{"compound": "PtH₁₄C₁₀O₄", "space_group": "P-1", "experimental value": "formation enthalpy = -686.9 kJ/mol (298.15 K, solution reaction calorimetry)", "method": "r2SCAN+rVV10", "energy above the hull (EAH) [meV per atom]": 189, "E_coh [eV/atom]": 4.71, "density [g/cm³]": 2.51, "formation energy E_f calculated with spin–orbit coupling (SOC) [eV/atom]": -0.317}
{"compound": "Sr₂Pa₂O₅Se₂", "space_group": "I4/mmm", "method": "DFT (r2SCAN)", "energy above the hull (EAH) [meV per atom]": 58, "E_coh [eV/atom]": 6.49, "density [g/cm³]": 6.20, "formation energy E_f calculated with spin–orbit coupling (SOC) [eV/atom]": -3.275}
{"compound": "Cs2Np2(PO4)F7", "space_group": "P21/c", "method": "DFT (r2SCAN)", "energy above the hull (EAH) [meV per atom]": 0.0, "E_coh [eV/atom]": 5.38, "density [g/cm³]": 6.11, "formation energy E_f calculated with spin–orbit coupling (SOC) [eV/atom]": -3.444}
{"compound": "lutetium yttrium chromium oxide (LuYCr₂O₈)", "space_group": "F222", "method": "r2SCAN+U", "energy above the hull (EAH) [meV per atom]": 6, "density [g/cm³]": 5.32}
{"compound": "FeC6N2H4Br2", "space_group": "Pmc21", "method": "r2SCAN+rVV10", "energy above the hull (EAH) [meV per atom]": 243, "E_coh [eV/atom]": 4.95, "density [g/cm³]": 2.48}
{"compound": "CsUO3F", "space_group": "P21/m", "method": "DFT (r2SCAN)", "energy above the hull (EAH) [meV per atom]": 26, "E_coh [eV/atom]": 5.77, "density [g/cm³]": 6.34, "formation energy E_f calculated with spin–orbit coupling (SOC) [eV/atom]": -3.197}
{"compound": "iron chromium oxide (FeCrO₃)", "space_group": "R-3", "experimental value": "FeCrO3 (R-3c): density = 5 g/cm³", "method": "r2SCAN+U", "energy above the hull (EAH) [meV per atom]": 5, "density [g/cm³]": 5.21}
{"compound": "CdInBr₂F", "space_group": "P2₁/m", "method": "r2SCAN+rVV10", "energy above the hull (EAH) [meV per atom]": 42, "E_coh [eV/atom]": 2.91, "density [g/cm³]": 4.94}
{"compound": "SrPbCdO₂Br₂", "space_group": "Cm", "method": "DFT (r2SCAN)", "energy above the hull (EAH) [meV per atom]": 0.0, "E_coh [eV/atom]": 3.79, "density [g/cm³]": 6.11, "formation energy E_f calculated with spin–orbit coupling (SOC) [eV/atom]": -1.747}
{"compound": "C₆H₅AgN₂O₂S", "space_group": "P2₁2₁2₁", "method": "r2SCAN+rVV10", "energy above the hull (EAH) [meV per atom]": 267, "E_coh [eV/atom]": 4.86, "density [g/cm³]": 2.60}
{"compound": "Cs2NpF8", "space_group": "I4/mmm", "method": "DFT (r2SCAN)", "energy above the hull (EAH) [meV per atom]": 0.0, "E_coh [eV/atom]": 4.37, "density [g/cm³]": 3.90, "formation energy E_f calculated with spin–orbit coupling (SOC) [eV/atom]": -3.236}
{"compound": "potassium sodium indium phosphide (K₂NaInP₂)", "space_group": "Ibam", "experimental value": "K2NaInP2 (phase not stated): density = 2.813 g/cm³ (orthorhombic, X-ray density)", "method": "r2SCAN+rVV10", "energy above the hull (EAH) [meV per atom]": 0.0, "E_coh [eV/atom]": 2.70, "density [g/cm³]": 2.86}
{"compound": "C₈H₅ClIN₃", "space_group": "Pna2₁", "method": "r2SCAN+rVV10", "energy above the hull (EAH) [meV per atom]": 386, "E_coh [eV/atom]": 4.93, "density [g/cm³]": 2.18, "formation energy E_f calculated with spin–orbit coupling (SOC) [eV/atom]": 0.104}
{"compound": "silver indium gallium selenide (Ag₃InGa₈Se₁₄)", "space_group": "Cm", "method": "r2SCAN+rVV10", "energy above the hull (EAH) [meV per atom]": 5, "E_coh [eV/atom]": 3.46, "density [g/cm³]": 5.36}
{"compound": "lead zirconate titanate 50/50", "space_group": "I4mm", "method": "DFT (r2SCAN)", "energy above the hull (EAH) [meV per atom]": 31, "E_coh [eV/atom]": 5.92, "density [g/cm³]": 7.94, "formation energy E_f calculated with spin–orbit coupling (SOC) [eV/atom]": -2.548}
{"compound": "cesium thulium manganese telluride (CsTmMnTe₃)", "space_group": "Cmcm", "method": "r2SCAN+rVV10", "remark": "4f levels left out", "energy above the hull (EAH) [meV per atom]": 0.0, "density [g/cm³]": 5.79, "net magnetisation without the 4f contribution [μB per formula unit]": 0.00, "formation energy E_f calculated with spin–orbit coupling (SOC) [eV/atom]": -1.303}
{"compound": "HgSnTeO₆", "space_group": "P-31c", "method": "DFT (r2SCAN)", "energy above the hull (EAH) [meV per atom]": 11, "E_coh [eV/atom]": 3.72, "density [g/cm³]": 7.51, "formation energy E_f calculated with spin–orbit coupling (SOC) [eV/atom]": -1.146}
{"compound": "Sr₃Sc₂O₅Se", "space_group": "P4/mmm", "method": "DFT (r2SCAN)", "energy above the hull (EAH) [meV per atom]": 27, "E_coh [eV/atom]": 6.01, "density [g/cm³]": 4.65}
{"compound": "C₉H₄ClNO₄", "space_group": "P2₁/c", "method": "r2SCAN+rVV10", "energy above the hull (EAH) [meV per atom]": 467, "E_coh [eV/atom]": 5.26, "density [g/cm³]": 1.77}
{"compound": "Li₃CmS₃", "space_group": "R-3", "method": "DFT (r2SCAN)", "energy above the hull (EAH) [meV per atom]": 12, "E_coh [eV/atom]": 4.26, "density [g/cm³]": 4.31, "total moment μ_tot [μB per formula unit]": 0.00, "formation energy E_f calculated with spin–orbit coupling (SOC) [eV/atom]": -1.766}
{"compound": "C₄H₁₀BrNO", "space_group": "P2₁/c", "method": "r2SCAN+rVV10", "energy above the hull (EAH) [meV per atom]": 153, "E_coh [eV/atom]": 4.05, "density [g/cm³]": 1.83}
{"compound": "K2Sc2UTe6", "space_group": "C2/m", "method": "r2SCAN+rVV10", "energy above the hull (EAH) [meV per atom]": 27, "E_coh [eV/atom]": 4.18, "density [g/cm³]": 4.97}
{"compound": "Te₂SO₇", "space_group": "Pmn2₁", "experimental value": "density = 4.61 g/cm³ (calculated from X-ray cell)", "method": "r2SCAN+rVV10", "energy above the hull (EAH) [meV per atom]": 16, "E_coh [eV/atom]": 4.05, "density [g/cm³]": 4.85, "formation energy E_f calculated with spin–orbit coupling (SOC) [eV/atom]": -1.238}
{"compound": "beta-BiBO", "experimental value": "BiB3O6 (C2): density = 4.9 g/cm³", "method": "DFT (r2SCAN)", "energy above the hull (EAH) [meV per atom]": 6, "E_coh [eV/atom]": 6.09, "density [g/cm³]": 5.40, "formation energy E_f calculated with spin–orbit coupling (SOC) [eV/atom]": -2.250}
{"compound": "Sn₆Br₅Cl₇", "space_group": "Amm2", "method": "r2SCAN+rVV10", "energy above the hull (EAH) [meV per atom]": 84, "E_coh [eV/atom]": 3.06, "density [g/cm³]": 3.79, "formation energy E_f calculated with spin–orbit coupling (SOC) [eV/atom]": -0.973}
{"compound": "C₉H₁₃CuIN₉S₃", "space_group": "P-1", "method": "r2SCAN+rVV10", "energy above the hull (EAH) [meV per atom]": 229, "E_coh [eV/atom]": 4.40, "density [g/cm³]": 2.13, "formation energy E_f calculated with spin–orbit coupling (SOC) [eV/atom]": -0.015}
{"compound": "lead yttrium aluminum sulfide (Pb₂YAlS₅)", "space_group": "Cmc2₁", "method": "DFT (r2SCAN)", "energy above the hull (EAH) [meV per atom]": 13, "E_coh [eV/atom]": 4.44, "density [g/cm³]": 5.22, "formation energy E_f calculated with spin–orbit coupling (SOC) [eV/atom]": -1.265}
{"compound": "cobalt vanadium oxide (CoV₃O₈)", "space_group": "P1", "method": "r2SCAN+U", "energy above the hull (EAH) [meV per atom]": 78, "density [g/cm³]": 2.17}
{"compound": "UO₂(H₂PO₂)₂·H₂O", "space_group": "P2₁/c", "method": "r2SCAN+rVV10", "energy above the hull (EAH) [meV per atom]": 123, "E_coh [eV/atom]": 4.59, "density [g/cm³]": 3.70, "formation energy E_f calculated with spin–orbit coupling (SOC) [eV/atom]": -1.656}
{"compound": "P₂TeS₆", "space_group": "R3", "method": "r2SCAN+rVV10", "energy above the hull (EAH) [meV per atom]": 0.0, "E_coh [eV/atom]": 3.29, "density [g/cm³]": 2.98, "formation energy E_f calculated with spin–orbit coupling (SOC) [eV/atom]": -0.165}
{"compound": "C₁₀H₁₄NO₅P", "space_group": "P2₁", "method": "r2SCAN+rVV10", "energy above the hull (EAH) [meV per atom]": 168, "E_coh [eV/atom]": 4.77, "density [g/cm³]": 1.53}
{"compound": "Ca2PbSe3", "space_group": "Immm", "method": "r2SCAN+rVV10", "energy above the hull (EAH) [meV per atom]": 17, "E_coh [eV/atom]": 4.37, "density [g/cm³]": 5.37, "formation energy E_f calculated with spin–orbit coupling (SOC) [eV/atom]": -1.724}